Computed values

With WC, we obtain for AlGaAsSb (Pmm2, no. 25) (-0.5% biaxial strain parallel to (001)) (remark: doubtful: the gap is so narrow that the bands may be crossed or inverted) a calculated smallest direct gap of 0.257 eV.
Calculations on rock-salt NaBr (Fm-3m) (-2% uniaxial strain along [110]) with GW (G₀W₀@PBE) yield a calculated smallest direct gap of 6.724 eV. When unstrained NaBr (NaCl structure, Fm-3m) is measured, the band gap is 7.5 eV (approximate value).
Calculations on stannite AZTS with HSE06 yield a calculated smallest direct gap of 1.442 eV.
Calculations on phosphorus(III) fluoride (P63mc, no. 186) (at a pressure of 4 GPa) with vdW-DF-cx yield a calculated smallest direct gap of 5.952 eV.
With HISS+SOC, we obtain for Sn2LiNaCl6 (R3, no. 146) a calculated smallest direct gap of 5.006 eV, a shear modulus (Hill average) of 4.53 GPa, a Young's modulus (Hill average) of 11.72 GPa, an elastic constant C11 of 19.43 GPa, an elastic constant C12 of 11.06 GPa and an elastic constant C13 of 4.30 GPa.
With HSE06, we obtain for Sr3Mg2Ag2As4 (P-3m1) a calculated smallest direct gap of 0.788 eV and a hole mass (harmonic mean over directions) of 0.129 m_e.
With sX-LDA, we obtain for the (100) surface of VTaO5 (P4/n, no. 85) (t_film = 13.6 Å) a calculated smallest direct gap of 3.137 eV.
With HSE06+D3, we obtain for C3IN (P21/m) a calculated smallest direct gap of 4.403 eV.
With r2SCAN, we obtain for the (100) surface of MgBaS2 (Pnma, no. 62) (t_film = 10.7 Å) a calculated smallest direct gap of 1.873 eV.
Calculations on GaBNP (P3m1, no. 156) (at a pressure of 8 GPa) with MN12-SX yield a calculated smallest direct gap of 1.427 eV.
With DSH, we obtain for B2PAs (P-4m2, no. 115) (at a pressure of 12 GPa) a calculated smallest direct gap of 1.924 eV.
With HSE06, we obtain for Ga5P2Sb3 (Imm2) a calculated smallest direct gap of 0.840 eV. Experimentally, GaP0.40Sb0.60 (alloy, zinc blende, F-43m) has a band gap of 1.04 eV (film, 300 K, spectroscopic ellipsometry).
Calculations on PNO (Cc, no. 9) (+3% biaxial strain parallel to (001)) with LDA yield a calculated smallest direct gap of 5.186 eV.
With rSCAN, we obtain for YCaPS (R3m, no. 160) a calculated smallest direct gap of 1.554 eV.
Calculations on Sr2SI2 (R-3m, no. 166) with vdW-DF-cx yield a calculated smallest direct gap of 3.402 eV.
With DD-r2SCANH, we obtain for SrBa2O3 (Immm, no. 71) (-1.5% uniaxial deformation along [010]) a calculated smallest direct gap of 4.472 eV.
Calculations on InAl2GaAs2Sb2 (Pm) (-0.75% biaxial strain in the (010) plane) with r2SCAN+D4 yield a calculated smallest direct gap of 0.428 eV.
Calculations on Sc2BaTe4O12 (P-1, no. 2) (-3.6% uniaxial deformation along [100]) with PBEsol yield a calculated smallest direct gap of 3.412 eV.
Calculations on geikielite (MgTiO3) (R-3) (-3% uniaxial strain along [0001]) with DD-r2SCANH yield a calculated smallest direct gap of 5.974 eV. As measured, unstrained MgTiO3 (geikielite, R-3) has a band gap of 3.7 eV.
With r2SCAN, we obtain for disodium peroxide (P63/mmc, no. 194) (at a pressure of 4.5 GPa) a calculated smallest direct gap of 2.674 eV.
Calculations on Cd2ZnS2Se (P3m1) (at 3 GPa) with HSE06@PBE yield a calculated smallest direct gap of 1.640 eV.
With HSE06, we obtain for Ga2InSb3 (I-4m2, no. 119) a calculated smallest direct gap of 0.422 eV and a hole mass (harmonic mean over directions) of 0.060 m_e.
With DD-r2SCANH, we obtain for Cd5SSeTe3 (R3m, no. 160) a calculated smallest direct gap of 1.299 eV.
With PBEsol, we obtain for AlGa4Sb5 (Cm, no. 8) (-0.8% biaxial strain parallel to (11-20)) a calculated smallest direct gap of 0.148 eV. When Al0.2Ga0.8Sb (alloy, F-43m) is measured, the band gap is 0.94 eV (300 K, cast ingot, p-type 8.6e17 to 2.8e18 cm-3, optical).